Calculated properties

We ran PBEsol on Cs6AgAuO2 (space group P-6m2) and found that its elastic stiffness constant C$_{33}$ is 27.19 GPa, its elastic stiffness constant C$_{44}$ is 0.90 GPa and its isotropic Poisson ratio (VRH) is 0.332.
When Y2LaInO (space group P4/mmm) is calculated with PBEsol, the elastic stiffness constant C$_{33}$ is 156.4 GPa, the elastic stiffness constant C$_{44}$ is 37.08 GPa, the direction-averaged Drude plasma frequency is 3.892 eV, the in-plane Drude plasma frequency is 3.848 eV, the c-axis unscreened plasma energy is 3.979 eV and the ⟨ρλ⟩ (orientational average) is 15.91 10⁻¹⁶ Ω m².
When tetragonal C2 Cr1 Mo1 Ti1 V1 (space group P4mm) is calculated with HSE06, the elastic stiffness constant C$_{33}$ is 513.4 GPa, the elastic stiffness constant C$_{44}$ is 148.0 GPa, the isotropic Poisson ratio (VRH) is 0.238, the longitudinal wave speed c$_{L}$ in a polycrystal is 8.615 km s⁻¹, the aggregate shear-wave velocity V$_{S}$ is 5.050 km s⁻¹ and the Debye temperature from elastic wave velocities is 751.3 K.
When tetragonal N1 Sc2 Y1 Zn1 (space group P4/mmm) is calculated with HISS, the elastic stiffness constant C$_{33}$ is 232.8 GPa, the elastic stiffness constant C$_{44}$ is 83.63 GPa, the isotropic Poisson ratio (VRH) is 0.188, the longitudinal wave speed c$_{L}$ in a polycrystal is 6.888 km s⁻¹, the aggregate shear-wave velocity V$_{S}$ is 4.269 km s⁻¹ and the Debye temperature from elastic wave velocities is 530.2 K.
When tetragonal Cr2 Hf1 V5 (space group I4/mmm) is calculated with r2SCAN, the elastic stiffness constant C$_{33}$ is 270.0 GPa, the elastic stiffness constant C$_{44}$ is 15.52 GPa, the isotropic Poisson ratio (VRH) is 0.424, the longitudinal wave speed c$_{L}$ in a polycrystal is 5.264 km s⁻¹, the aggregate shear-wave velocity V$_{S}$ is 1.913 km s⁻¹ and the Debye temperature from elastic wave velocities is 270.3 K.
We ran vdW-DF2 on rhombohedral S1 Sc2 Te2 (space group R$\bar{3}$m) and found that its elastic stiffness constant C$_{33}$ is 34.44 GPa, its elastic stiffness constant C$_{44}$ is 7.78 GPa, its isotropic Poisson ratio (VRH) is 0.267, its longitudinal wave speed c$_{L}$ in a polycrystal is 3.313 km s⁻¹, its aggregate shear-wave velocity V$_{S}$ is 1.869 km s⁻¹ and its Debye temperature from elastic wave velocities is 201.4 K.
We ran r²SCAN+rVV10 on rhombohedral B1 Sb1 Se1 (space group R$\bar{3}$m) and found that its elastic stiffness constant C$_{33}$ is 69.29 GPa, its elastic stiffness constant C$_{44}$ is 11.62 GPa and its isotropic Poisson ratio (VRH) is 0.280.
We ran PBEsol on tetragonal Ag1 Cu2 S4 Si1 (space group I$\bar{4}$2m) and found that its elastic stiffness constant C$_{33}$ is 102.9 GPa, its elastic stiffness constant C$_{44}$ is 32.95 GPa, its isotropic Poisson ratio (VRH) is 0.372, its longitudinal wave speed c$_{L}$ in a polycrystal is 5.180 km s⁻¹, its aggregate shear-wave velocity V$_{S}$ is 2.336 km s⁻¹ and its Debye temperature from elastic wave velocities is 298.3 K.
When trigonal Br6 Rb1 Sc1 Zn1 (space group P312) is calculated with PBEsol, the elastic stiffness constant C$_{33}$ is 15.11 GPa, the elastic stiffness constant C$_{44}$ is 5.55 GPa, the isotropic Poisson ratio (VRH) is 0.326, the longitudinal wave speed c$_{L}$ in a polycrystal is 2.522 km s⁻¹, the aggregate shear-wave velocity V$_{S}$ is 1.282 km s⁻¹ and the Debye temperature from elastic wave velocities is 132.4 K.
We ran HSEsol on ilmenite (FeTiO$_{3}$) and found that its elastic stiffness constant C$_{33}$ is 268 GPa, its elastic stiffness constant C$_{44}$ is 56.9 GPa and its elastic stiffness constant C$_{66}$ is 77.8 GPa.
We ran HSEsol on hexagonal Al1 Au1 Zr1 (space group P6$_{3}$/mmc) and found that its elastic stiffness constant C$_{33}$ is 177.2 GPa, its elastic stiffness constant C$_{44}$ is 91.59 GPa, its isotropic Poisson ratio (VRH) is 0.262, its longitudinal wave speed c$_{L}$ in a polycrystal is 5.122 km s⁻¹, its aggregate shear-wave velocity V$_{S}$ is 2.908 km s⁻¹ and its Debye temperature from elastic wave velocities is 367.4 K.
When hexagonal Al1 Ga1 Ni6 Si4 (space group P6/mmm) is calculated with PBEsol, the elastic stiffness constant C$_{33}$ is 359.8 GPa, the elastic stiffness constant C$_{44}$ is 74.81 GPa, the isotropic Poisson ratio (VRH) is 0.283, the longitudinal wave speed c$_{L}$ in a polycrystal is 6.960 km s⁻¹, the aggregate shear-wave velocity V$_{S}$ is 3.825 km s⁻¹ and the Debye temperature from elastic wave velocities is 542.3 K.
When sillenite Bi$_{12}$GeO$_{20}$ is calculated with RPBE, the elastic stiffness constant C$_{33}$ is 78.4 GPa, the elastic stiffness constant C$_{44}$ is 10.5 GPa and the elastic stiffness constant C$_{66}$ is 10.5 GPa. In the lab, it shows a C44 of 25.5 GPa (single crystal, constant electric field).
When tetragonal Ta2 W3 (space group I4/mmm) is calculated with r2SCAN, the elastic stiffness constant C$_{33}$ is 434.4 GPa, the elastic stiffness constant C$_{44}$ is 94.04 GPa, the isotropic Poisson ratio (VRH) is 0.326, the longitudinal wave speed c$_{L}$ in a polycrystal is 4.753 km s⁻¹, the aggregate shear-wave velocity V$_{S}$ is 2.416 km s⁻¹ and the Debye temperature from elastic wave velocities is 315.9 K. When Ta0.40W0.60 (alloy, A2 (bcc), Im-3m) is measured, the Debye temperature is 317 K (calorimetric, low-temperature limit).
When tetragonal B2 Mg1 Se4 (space group I4/m) (with the lattice vectors of MgB$_{2}$S$_{4}$) is calculated with PBEsol, the elastic stiffness constant C$_{33}$ is 183.4 GPa, the elastic stiffness constant C$_{44}$ is 29.15 GPa, the isotropic Poisson ratio (VRH) is 0.330, the longitudinal wave speed c$_{L}$ in a polycrystal is 4.811 km s⁻¹, the aggregate shear-wave velocity V$_{S}$ is 2.422 km s⁻¹ and the Debye temperature from elastic wave velocities is 316.0 K.
We ran HSE06 on tetragonal Ca1 Mg1 Si2 Zn1 (space group I$\bar{4}$m2) and found that its elastic stiffness constant C$_{33}$ is 139.8 GPa, its elastic stiffness constant C$_{44}$ is 40.54 GPa, its isotropic Poisson ratio (VRH) is 0.245, its longitudinal wave speed c$_{L}$ in a polycrystal is 6.097 km s⁻¹, its aggregate shear-wave velocity V$_{S}$ is 3.544 km s⁻¹ and its Debye temperature from elastic wave velocities is 433.1 K.
When tetragonal Au3 Cu4 Rh1 (space group I4/mmm) is calculated with PBEsol, the elastic stiffness constant C$_{33}$ is 192.0 GPa, the elastic stiffness constant C$_{44}$ is 96.15 GPa, the isotropic Poisson ratio (VRH) is 0.372, the longitudinal wave speed c$_{L}$ in a polycrystal is 4.196 km s⁻¹, the aggregate shear-wave velocity V$_{S}$ is 1.891 km s⁻¹ and the Debye temperature from elastic wave velocities is 265.1 K.
When B2 RuAl (space group Pm-3m) is calculated with r²SCAN+D3, the elastic stiffness constant C$_{33}$ is 359 GPa, the elastic stiffness constant C$_{44}$ is 140 GPa and the elastic stiffness constant C$_{66}$ is 140 GPa.
When SmAlO3 (space group Pnma) is calculated with PBE+D3, the elastic stiffness constant C$_{33}$ is 378 GPa, the elastic stiffness constant C$_{44}$ is 140 GPa and the elastic stiffness constant C$_{66}$ is 143 GPa.
We ran r²SCAN+D3 on α-BiFeO$_{3}$ and found that its elastic stiffness constant C$_{33}$ is 160 GPa, its elastic stiffness constant C$_{44}$ is 38.1 GPa and its elastic stiffness constant C$_{66}$ is 52.0 GPa. Experiment gives BiFeO3 (R3c) a C44 of 40 GPa (by acoustic pump-probe spectroscopy, on a single crystal).
When cubic B6 Gd1 (space group Pm$\bar{3}$m) is calculated with revPBE+D3, the elastic stiffness constant C$_{33}$ is 489 GPa, the elastic stiffness constant C$_{44}$ is 54.0 GPa and the elastic stiffness constant C$_{66}$ is 54.0 GPa. Experiment gives it a C44 of 42 GPa (single crystal, 200 K, ultrasonic).
When cubic Hf3N4 (space group I-43d) is calculated with revPBE+D3, the elastic stiffness constant C$_{33}$ is 450 GPa, the elastic stiffness constant C$_{44}$ is 138 GPa and the elastic stiffness constant C$_{66}$ is 138 GPa.
We ran PBEsol on rhombohedral Rb1 Rh1 S2 (space group R$\bar{3}$m) and found that its elastic stiffness constant C$_{33}$ is 93.23 GPa, its elastic stiffness constant C$_{44}$ is 37.94 GPa, its isotropic Poisson ratio (VRH) is 0.270, its longitudinal wave speed c$_{L}$ in a polycrystal is 4.925 km s⁻¹, its aggregate shear-wave velocity V$_{S}$ is 2.763 km s⁻¹ and its Debye temperature from elastic wave velocities is 335.1 K.
We ran vdW-DF2 on rock-salt RbI (space group Fm$\bar{3}$m) and found that its elastic stiffness constant C$_{33}$ is 29.5 GPa, its elastic stiffness constant C$_{44}$ is 2.8 GPa and its elastic stiffness constant C$_{66}$ is 2.8 GPa. In experiments on it, the C44 is 2.78 GPa (cubic, single crystal, 300 K).